Q: What does DFT (PBEsol) give for Hf2OTi2 [P4/mmm, #123] ([110] axis strained uniaxially by +2%)?
A: The mean atomic volume is 15.8 Å³/atom.

Task: estimate the DFT (r2SCAN) result for C6Nb5Ta [C2/m, #12].
Answer: mean atomic volume 11.2 Å³/atom

Q: What does r²SCAN+rVV10 give for Si3As2S3 [P42/mnm]?
A: The mean atomic volume is 29.9 Å³/atom.

Task: estimate the r²SCAN+rVV10 result for BiCs2HHg [P2_1/m, #11].
Answer: mean atomic volume 38.5 Å³/atom

Q: What does DFT (r2SCAN) give for PtSeTe [Pmn2_1, #31]?
A: The mean atomic volume is 23.4 Å³/atom.

Task: estimate the DFT-LDA result for Pb2HgO2Cl2 [C2/m] (+1.2% biaxial strain in the (010) plane).
Answer: mean atomic volume 20.8 Å³/atom

Experiment gives CTa (Fm-3m) a volume of 11.04 Å³/atom (diffraction).
Task: estimate the TM result for CTa [Cmcm, #63].
Answer: mean atomic volume 12.0 Å³/atom

In experiments on GeSe (Pnma), the volume is 22.57 Å³/atom (diffraction).
Q: What does r²SCAN+rVV10 give for GeSe [R-3m] (no spin)?
A: The mean atomic volume is 23.7 Å³/atom.

Task: estimate the CHGNet 0.3.0 (machine-learned potential) result for stannite Cu2ZnGeS4 [I-42m] (-1.5% biaxial strain in the (001) plane).
Answer: mean atomic volume 18.9 Å³/atom

Q: What does DFT (r2SCAN) give for Lu3Ag2Al [P-3m1]?
A: The mean atomic volume is 22.1 Å³/atom.

Task: estimate the GAM result for Mg4Se3S [P-43m].
Answer: mean atomic volume 26.3 Å³/atom

Task: estimate the hybrid DFT (HSE06) result for Ag3S4Sb [Pmn2_1, #31].
Answer: mean atomic volume 24.6 Å³/atom

Q: What does r²SCAN+D3(BJ) give for Br8Pd4SeTe3 [Cm, #8]?
A: The mean atomic volume is 26.0 Å³/atom.

Task: estimate the DFT (r2SCAN) result for Cr2GeO6 [Pnma].
Answer: mean atomic volume 10.5 Å³/atom

Task: estimate the PET-OMAD-S (machine-learned potential) result for CSi7 [P-4m2, #115] ((110)-plane biaxial strain: -1.6%).
Answer: mean atomic volume 16.9 Å³/atom

Task: estimate the DFT (r2SCAN) result for Y2PtSe [Cmcm].
Answer: mean atomic volume 23.4 Å³/atom

Task: estimate the DFT (PBEsol) result for C3Si2W [Cmc2_1, #36].
Answer: mean atomic volume 10.9 Å³/atom

In the lab, WS2 (R3m) shows a volume of 17.74 Å³/atom (diffraction).
Task: estimate the HSE06+D3 result for WS2 [P-6m2].
Answer: mean atomic volume 18.4 Å³/atom

Q: What does DFT (PBEsol) give for Cu2Ga2Sr [P4/nmm, #129]?
A: The mean atomic volume is 18.4 Å³/atom.

Q: What does r²SCAN+rVV10 give for MnPS4 [P-1]?
A: The mean atomic volume is 21.0 Å³/atom.

In experiments on BiClO (P4/nmm), the volume is 18.49 Å³/atom (293 K, diffraction).
Task: estimate the rev-vdW-DF2 result for tetragonal BiClO [P4/nmm, #129].
Answer: mean atomic volume 18.9 Å³/atom

Task: estimate the DFT (PBEsol) result for RbKNaP [P63mc].
Answer: mean atomic volume 31.5 Å³/atom

Q: What does DFT (PBEsol) give for NiRu2Sc3 [P4/mmm, #123]?
A: The mean atomic volume is 15.7 Å³/atom.

Task: estimate the DFT (PBEsol) result for Ge2HfMo2Ta [P4mm, #99].
Answer: mean atomic volume 16.4 Å³/atom

Experimentally, AgInS2 (I-42d) has a volume of 24.16 Å³/atom (diffraction).
Q: What does DFT (r2SCAN) give for chalcopyrite AgInS2 [I-42d, #122]?
A: The mean atomic volume is 24.6 Å³/atom.

Task: estimate the DFT (PBEsol) result for SrCaIr2Fe2Ge4 [C222].
Answer: mean atomic volume 17.4 Å³/atom

Task: estimate the DFT (r2SCAN) result for In3PtSc3Sn2 [P-62m, #189].
Answer: mean atomic volume 22.2 Å³/atom

Q: What does DFT (r2SCAN) give for Ge3La2O2Y4 [I4/mmm, #139]?
A: The mean atomic volume is 23.3 Å³/atom.

Task: estimate the DFT (PBEsol) result for CsLaO6Ta2 [Fm-3m, #225].
Answer: mean atomic volume 13.4 Å³/atom

Task: estimate the rVV10 result for Se2Te [C2, #5] ([010] axis strained uniaxially by -3%) (remark: doubtful: it relaxed to a cell whose proportions differ from the given one's by over 8%).
Answer: mean atomic volume 29.0 Å³/atom

Task: estimate the MS0 result for PbHgSSe [P2/m].
Answer: mean atomic volume 25.0 Å³/atom

Experimentally, Li2O13Ti6 (C2/m) has a volume of 12.32 Å³/atom (diffraction).
Q: What does r²SCANh give for Li2O13Ti6 [C2/m, #12]?
A: The mean atomic volume is 12.3 Å³/atom.